Simulation summary

When cubic HfRu(110)/monoclinic Nb6C5(110) is calculated with r²SCAN+rVV10, the work of separation is 3.68 J/m², the shortest distance across is 2.09 Å and the contact potential is 1.07 eV.

We ran HSE06 with spin–orbit coupling on electrons in Rb2ScSi4O10F (space group I4/m) and found that its Seebeck coefficient at 300 K (doping 1e+18 per cm³) is -405 μV/K, its Seebeck coefficient at 300 K (doping 1e+19 per cm³) is -218 μV/K and its Seebeck coefficient at 300 K (doping 1e+20 per cm³) is -68 μV/K.

When C interstitial migration in Si (diamond-cubic, q = 0) is calculated with HSE06, the migration barrier (in all three dimensions) is 0.75 eV.

We ran r2SCAN on ScZr6In (space group P-6m2) and found that its resistivity times mean free path along worst axis is 60.0 ×10⁻¹⁶ Ω m².

When BeRh5Sc2B2 (space group #127) is calculated with r2SCAN, the reflectance (450 nm) is 46 %, the reflectance (550 nm) is 49 %, the reflectance (633 nm) is 49 % and the reflectance (650 nm) is 49 %.

When an Ag(111)/TaSi2(11−21) stack is calculated with r²SCAN+rVV10, the work of separation is 2.21 J/m², the work of adhesion (at most twice the metal's surface energy) is 2.21 J/m², the contact angle is 39 degrees and the spacing is 2.09 Å.

We ran r²SCAN+rVV10 on PtBa2Sb3 (space group #69) and found that its mean Bader basin volume (Ba) is 28.5 Å³, its mean Bader basin volume (Pt) is 31.8 Å³ and its mean Bader basin volume (Sb) is 35.7 Å³.

When WSe2 (space group #187) (applied [11-20]–[1-100] shear of +3.6%) is calculated with DD-RSH-CAM, the theoretical band gap is 1.61 eV. Experiment gives unstrained WSe2 (P63/mmc) a band gap of 1.16 eV (single crystal, indirect, photocurrent spectroscopy).

We ran PBEsol on MoGe2 (space group #180) (-0.75% (0001) biaxial strain) and found that its volume is 14.7 Å³ per atom. As measured, unstrained MoGe2 (Pnma) has a volume of 15.65 Å³/atom (diffraction).

When SrCaMgPAs (space group Cmc21) is calculated with PET-OMat-S (machine-learned potential), the energy of formation is -1.08 eV per atom.

When Rb3I2Br (space group P-3m1) is calculated with r²SCAN+rVV10, the quadrupole coupling size (Br) is 12.9 MHz and the highest NQR line (Br) is 6.46 MHz.

We ran r2SCAN on NiPt4Cu (space group P3m1) and found that its energy of formation is -0.11 eV per atom.

We ran r²SCAN+rVV10 shifted to the HSE06 gap on CsK2HgBr5 (space group Immm) and found that its theoretical onset above band gap is 0.59 eV, its onset of direct absorption at 10 per μm is 3.72 eV, its direct absorption at 589 nm is 0.00 per μm and its efficiency of an ideal solar cell 0.5 μm thick by direct absorption is 3.7 %.

When PdLa (space group #63) is calculated with r2SCAN, the interband ε2 (0.5 eV) is 31, the interband ε2 (0.75 eV) is 22, the interband ε2 (1 eV) is 16, the interband ε2 (1.25 eV) is 14, the interband ε2 (1.5 eV) is 16 and the interband ε2 (2 eV) is 15.

When Mn2CoFe3 (space group #123) is calculated with SevenNet-l3i5 (machine-learned potential), the lowest optical phonon at the zone centre (negative if imaginary) is 74.29 cm⁻¹.

When Cr2BeO4(111) surface (space group #62) is calculated with r2SCAN (remark: may be polar), the surface energy is 2.06 J/m².

When Cs2MnFe(CN)6 (space group Fm-3m) is calculated with HSE06, the theoretical least direct gap is 5.27 eV.

We ran r²SCAN+rVV10 on Y2Cu4Pb5 (space group I4/mmm) and found that its theoretical band gap is 0.00 eV.

We ran r2SCAN on CaMnOS (space group Cmc21) and found that its rms displacement at 298 K (O, a) is 0.097 Å, its rms displacement at 298 K (O, b) is 0.094 Å, its rms displacement at 298 K (O, c) is 0.101 Å, its rms displacement at 298 K (S, a) is 0.090 Å, its rms displacement at 298 K (S, b) is 0.103 Å and its rms displacement at 298 K (S, c) is 0.094 Å.

When Zr2Cu2Al3 (space group Cmcm) is calculated with r2SCAN, the plasma frequency is 2.97 eV, the rms Fermi velocity is 4.36 ×10⁵ m/s, the resistivity times mean free path is 26.5 ×10⁻¹⁶ Ω m², the lowest plasma frequency is 2.66 eV, the highest plasma frequency is 3.46 eV and the resistivity times mean free path along best axis is 20.7 ×10⁻¹⁶ Ω m².

We ran r²SCAN+U on MgNi2F6 (space group P-31m) and found that its volume is 10.8 Å³ per atom.

When Nb3TeI7 (space group #156) is calculated with r²SCAN with spin–orbit coupling (remark: The undoped crystal's own electrons and holes change the coefficient by 10 μV/K or more up to 10¹⁹ per cm³ at 600 K and up to 10²⁰ at 900 K, and the second set's often at heavier doping and lower temperature too. Those values, of which some even have their sign reversed, hang on the gap, and on giving electrons and holes the same relaxation time. r2SCAN usually makes a gap too narrow. HSE06 gives these bands a gap of 1.08 eV), the undoped carriers of each sign (300 K) is 9.8e+14 per cm³, the undoped carriers of each sign (600 K) is 1.2e+18 per cm³ and the undoped carriers of each sign (900 K) is 1.7e+19 per cm³.

We ran r²SCAN+U on Mn4(P4O13)(PO4)(P2O7) (space group P-1) and found that its bulk over shear modulus is 1.79, its longitudinal sound speed is 6.37 km/s, its transverse sound speed is 3.61 km/s, its mean sound speed is 4.01 km/s, its Debye temperature is 516 K and its minimum lattice thermal conductivity is 1.4 W/(m K).

When Mg on Al's site in InAlN2 (space group Pmc21) (in equilibrium with the phases into which the crystal would decompose) is calculated with r²SCAN with HSE06 band edges (remark: further charges may be stable), the formation energy with Fermi level at valence band top (charge 0) is 1.79 eV and the formation energy with Fermi level at valence band top (charge -1) is 2.21 eV.

We ran r2SCAN on PtAgRbF6 (space group #149) and found that its electron mass (in the ab plane) is 9.4 m_e and its electron mass (along c) is 11 m_e.

When NiAs-type FeSb(11-22) surface (terminated by half a plane of Fe over Sb, Fe and Sb) is calculated with r2SCAN, the work function is 4.54 eV.

We ran r²SCAN with spin–orbit coupling on holes in ordered ZnGe0.5Si0.5N2 (space group #4) and found that its highest power factor over relaxation time (300 K) is 30 ×10¹⁰ W/(m K² s), its highest power factor over relaxation time (600 K) is 47 ×10¹⁰ W/(m K² s) and its highest power factor over relaxation time (900 K) is 51 ×10¹⁰ W/(m K² s).

When ZnAu2Pd9 (space group #123) is calculated with r2SCAN, the field gradient Vzz (Zn) is -0.32 ×10²¹ V/m², the field gradient's asymmetry (Zn) is 0.00, the quadrupole coupling size (Zn) is 0.941 MHz and the highest NQR line (Zn) is 0.282 MHz.

We ran r²SCANh on In5Cs7Si6O22 (space group #6) and found that its net moment is 0.00 μB per atom.

We ran r2SCAN on W3Ti (space group #225) and found that its states at Fermi level with spin-orbit coupling is 0.80 per eV per atom and its cohesive energy with spin-orbit coupling is 6.89 eV/atom.

We ran r2SCAN on CdPt5Ge (space group #123) and found that its permittivity at 633 nm (ε1) is -4.5 and its permittivity at 633 nm (ε2) is 26.

We ran r²SCAN+U on Mn3Fe2TiP6O24 (space group #1) and found that its elastic constant (C45) is 0.2 GPa, its elastic constant (C46) is -8.7 GPa and its elastic constant (C56) is 0.3 GPa.